Simulation summary

Task: estimate the r2SCAN meta-GGA result for PtNb [Pnma].
Answer: mean atomic volume 16.6 A^3/atom

Q: What does r2SCAN+rVV10 give for Ga2Sn2O3 [P2/m]?
A: The mean atomic volume is 16.4 A^3/atom.

Q: What does vdW-DF2 give for MoWTaC₃ [R3]?
A: The mean atomic volume is 11.5 A^3/atom.

Q: What does r2SCAN meta-GGA give for SnZn₂Rh₄Mg [P4/mmm]?
A: The mean atomic volume is 14.4 A^3/atom.

Task: estimate the PET-OMat-S (machine-learned potential) result for BeZnSnPbP4 [I-4].
Answer: mean atomic volume 22.2 A^3/atom

Q: What does r2SCAN meta-GGA give for KFeOS [Cmcm]?
A: The mean atomic volume is 19.2 A^3/atom.

Task: estimate the r2SCAN+rVV10 result for Pd₃NiSb₁₂ [R-3].
Answer: mean atomic volume 25.8 A^3/atom

Task: estimate the r2SCAN meta-GGA result for IrNiSi₂ [Pmm2].
Answer: mean atomic volume 12.5 A^3/atom

Q: What does HSE06 hybrid DFT give for ordered Zn₀.₅Hg₀.₅S [Pmn2₁] (-1.5% biaxial strain in the (001) plane)?
A: The mean atomic volume is 23.7 A^3/atom.

Q: What does r2SCAN meta-GGA give for LiRa2Fe2N3 [C2/c]?
A: The mean atomic volume is 18.2 A^3/atom.

Q: What does r2SCAN meta-GGA give for Sr2Ir2AlSi [P4mm]?
A: The mean atomic volume is 23.7 A^3/atom.

Q: What does r2SCAN meta-GGA give for AlV2O4 [R3m]?
A: The mean atomic volume is 10.1 A^3/atom.
Experimentally, AlV2O4 (Fd-3m) has a volume of 9.82 Å³/atom (diffraction).

Task: estimate the r2SCAN+rVV10 result for Bi2As [Imma].
Answer: mean atomic volume 31.6 A^3/atom

Task: estimate the r2SCAN meta-GGA result for InBa₂F₇ [C2/c].
Answer: mean atomic volume 16.5 A^3/atom

Q: What does DFT (PBEsol) give for Ni₃Pt₂ [I4/mmm]?
A: The mean atomic volume is 12.4 A^3/atom.

Q: What does r2SCAN meta-GGA give for MgP₃O₉ [Cc]?
A: The mean atomic volume is 12.7 A^3/atom.

Task: estimate the SevenNet-0+D3(BJ) (machine-learned potential) result for Zn₄S₂SeTe [P3m1] (+2% uniaxial strain along [0001]).
Answer: mean atomic volume 22.6 A^3/atom

Task: estimate the DFT-LDA result for AgF₂H [R-3m].
Answer: mean atomic volume 13.3 A^3/atom

Task: estimate the r2SCAN meta-GGA result for Ho3Cu3Sb4 [I-43d].
Answer: mean atomic volume 21.5 A^3/atom

Task: estimate the rev-vdW-DF2 result for NbSe₂Cl₂ [C2/m].
Answer: mean atomic volume 23.7 A^3/atom
Measurements on NbSe2Cl2 (P-1) find a volume of 23.68 Å³/atom (diffraction).

Q: What does HISS give for AuMo₄GeC₂ [P-6m2]?
A: The mean atomic volume is 13.3 A^3/atom.

Q: What does r2SCAN meta-GGA give for MnTa₂Mg [P4/nmm]?
A: The mean atomic volume is 17.2 A^3/atom.

Q: What does r2SCAN+rVV10 give for AuSr₂Sb [Fm-3m]?
A: The mean atomic volume is 30.1 A^3/atom.

Q: What does HSE06 hybrid DFT give for Sc₃LuS₄F₄ [I4mm] (+2.25% biaxial strain in the (110) plane)?
A: The mean atomic volume is 14.5 A^3/atom.